Computed values

SrCa$_{2}$Al$_{9}$ [R$\bar{3}$m] was studied in r²SCAN, where its cell volume per atom equals 20.8 Å^3/atom. Sr$_{2}$CoZnO$_{2}$Se$_{2}$ [P3m1] was studied in r2SCAN+rVV10 (remark: not the ground state), where its cell volume per atom equals 20.1 Å^3/atom. Within r²SCAN, Sc$_{5}$Pd$_{4}$Si$_{6}$ [Immm] is found to have a cell volume per atom of 16.6 Å^3/atom. Experimentally, it has a volume of 16.50 Å³/atom (293 K, diffraction). SmSF [P4/nmm] (at 4 GPa) was studied in GGA-PBEsol, where its cell volume per atom equals 16.3 Å^3/atom. Measurements on SmSF (P4/nmm) at ambient pressure find a volume of 17.29 Å³/atom (diffraction). Within HSE, Ta8Ge3C [P422] is found to have a cell volume per atom of 15.8 Å^3/atom. Within r²SCAN, Nb$_{3}$AsSe$_{3}$ [P6$_{3}$/m] is found to have a cell volume per atom of 21.8 Å^3/atom. Within MACE-MPA-0 (machine-learned potential), SrTaO$_{3}$ [Imma] is found to have a cell volume per atom of 13.3 Å^3/atom. Within r2SCAN+rVV10, Ba$_{2}$ZrSnO$_{6}$ [Fm$\bar{3}$m] is found to have a cell volume per atom of 14.3 Å^3/atom.